Simulation summary

Compound	Symmetry	System	Theory	Remark	Result	experiment
RbPd2Ge2	I4/mmm	-	DFT-r2SCAN	-	density ρ 6.03 g/cc; cohesive energy Ec 3.70 eV per atom; D(EF) 0.415 per eV per atom	-
LiAlSiS4	I-4, No. 82	-	r2SCAN+rVV10	-	average volume per atom 20.9 Å^3/atom	-
rock-salt BaS	Fm-3m	-2.4% biaxial strain in the (110) plane	PBE+D3	-	calculated E_gap 2.09 eV	unstrained BaS (Fm-3m): band gap = 4.0 eV
RhZnGa	Pnma, No. 62	-	DFT-r2SCAN	-	density ρ 9.49 g/cc; energy above the lowest-energy combination of other phases 26 meV atom⁻¹; cohesive energy Ec 3.76 eV per atom; D(EF) 0.30 per eV per atom	-
GaTcI4Cl3	P2_1/m, No. 11	-	r2SCAN+rVV10	-	maximum local magnetic moment 1.95 Bohr magnetons; volume magnetization μ0M 0.00 T; energy gain of the FM state over the most stable alternative spin configuration -98 meV per magnetic atom	-
PrFe4B4	P4_2/n, No. 86	-	DFT-PBE	-	average volume per atom 10.6 Å^3/atom	-
zinc-blende AlAs	F-43m, No. 216	-	DFT-PBEsol	-	average volume per atom 22.9 Å^3/atom	volume = 22.67 Å³/atom (diffraction)
Ba2SrMoO6	P21/c	-	r2SCANh	-	formation enthalpy -2.85 eV per atom	-
Sc2TiO5	Cmcm, No. 63	-	DFT-r2SCAN	-	formation enthalpy -3.66 eV per atom	-
NaLiPb2F6	R3	-	DFT-r2SCAN	-	average volume per atom 14.1 Å^3/atom	-
YTlSe2	R-3m, No. 166	-	WC	-	average volume per atom 28.2 Å^3/atom	-
BaNi2P2	I4/mmm, No. 139	-	DFT-r2SCAN	-	formation enthalpy -0.88 eV per atom	-
ZrSiSe	P4/nmm, No. 129	-	r2SCAN+rVV10	-	average volume per atom 18.6 Å^3/atom	volume = 18.30 Å³/atom (diffraction)
D022 NbAl3	-	-	DFT-PBEsol	-	density ρ 4.609 g/cc; avg. NN distance rNN 2.704 angstrom; lattice parameter along the a axis 3.824 angstrom; lattice parameter c 8.568 angstrom; average Nb-site bond length (12 nearest neighbors) 2.815 angstrom	a = 3.841, c = 8.641 Å; NbAl3 (DO22, I4/mmm): density = 4.5 g/cm³ (approximate)
Pt	Fm-3m, No. 225	(001)-plane biaxial strain: +1.5%	DFT-r2SCAN	-	(ρλ)_ab 3.726 10⁻¹⁶ Ω m²; c-axis resistivity–mean free path product 3.623 10⁻¹⁶ Ω m²; strain energy per atom 3.219 meV atom⁻¹; ⟨σ∥⟩ (tension positive) 2.511 GPa	-
Ti2TaC3	P-3m1	-	DFT-PBEsol	-	intrinsic resistivity at 300 K 15.4 micro-ohm cm	-
KCdP	P63/mmc	element: K	r2SCAN, harmonic	-	lowest zone-centre optical mode frequency calculated with r2SCAN (negative if imaginary) 49 cm⁻¹; highest optical phonon frequency at the Gamma point calculated with r2SCAN without LO/TO splitting 274 cm⁻¹; DFT (r2SCAN) frequency of the lowest-lying period-doubling lattice mode (imaginary taken as negative) 33 cm⁻¹; largest imaginary phonon frequency (r2SCAN, given as negative, 0 if none) 0 cm⁻¹; max. phonon freq. (r2SCAN) 328 cm⁻¹; r²SCAN mean phonon frequency 142 cm⁻¹	-
ScMo3C4	Pm-3m, No. 221	-	DFT-PBE	-	average volume per atom 10.6 Å^3/atom	-
LaAgZnAs2	P3m1, No. 156	-	DFT-HSE06	-	calculated smallest valence-to-conduction band separation at the same k-point 0.82 eV	-
Li3MgPd2Si2	R3m, No. 160	wavelength: 633, thickness: 10	DFT-PBEsol	-	minimum plasma energy over polarizations 6.83 eV; photon-energy span of the optically clear window above the lowest-lying plasmon mode 0.00 eV; reflectance (633 nm) 84 %; plasmonic figure of merit −ε′/ε″ at 633 nm 3.65; CIELAB L* 80; color coordinate a* 15	-
LiMnO2	Pmmn, No. 59	-	DFT-r2SCAN	-	formation enthalpy -2.19 eV per atom	formation enthalpy = -839.4 kJ/mol, or -2.175 eV/atom (powder, 300 K)
Sc(IO3)3	P6_3, No. 173	-	G0W0 from r2SCAN (with r2SCAN's spin-orbit coupling added)	-	calculated spin-orbit-corrected G0W0 minimum direct gap 6.18 eV; calculated G0W0+SOC direct–fundamental gap difference 0.06 eV	-
Tl2ZrF6	Fm-3m	-	r2SCAN+rVV10	-	magnetization M 0.00 Bohr magnetons per atom	-
hcp Sc	-	-	DFT-PBEsol	without LO-TO splitting	ω_max(Γ) 235 cm⁻¹	highest zone-centre phonon = 230.5 cm⁻¹ (inelastic neutron scattering)
rock-salt PbTe	Fm-3m	-	DFT-r2SCAN	-	bulk modulus K 42 GPa	bulk modulus = 41.3 GPa (cubic, from single-crystal elastic constants)
FeMoF6	R-3, No. 148	-	DFT-r2SCAN	-	magnetization μ_0M (r2SCAN) 0.22 T	-
Ca2MgP2	Ibam, No. 72	-	DFT-r2SCAN	-	density ρ 2.34 g/cc; energy above the lowest-energy combination of other phases 49 meV atom⁻¹; cohesive energy Ec 3.73 eV per atom	-
BaSn3	P6_3/mmc, No. 194	-	DFT-r2SCAN	-	intrinsic resistivity at 300 K 41.4 micro-ohm cm	resistivity = 200 μΩ cm (single crystal, 300 K, four-probe)
CsEuCl3	Pm-3m, No. 221	-	DFT (LDA)	-	TD-DFT optical penetration depth δp at λ = 30.4 nm 61.5 nm; TD-DFT optical penetration depth δp at λ = 58.4 nm 15.6 nm; 30.4 nm reflectivity calculated with time-dependent DFT 0.46 %; 58.4 nm reflectivity calculated with time-dependent DFT 3.0 %; absorption length ratio L_abs(30.4 nm)/L_abs(58.4 nm) 3.9	-
LiAg2AuTe2	I4_122, No. 98	-	r2SCAN+rVV10	-	density ρ 8.09 g/cc; cohesive energy Ec 3.13 eV per atom	-
Ge3Si3N8	P-6	neutral N-on-Ge antisite, 28-atom cell, from the pure elements	DFT-r2SCAN	-	formation enthalpy 7.77 eV	-
LiCdB2	P-3m1, No. 164	periodic 2/2 multilayer	PET-OMat-S (machine-learned potential)	-	average volume per atom 12.6 Å^3/atom	-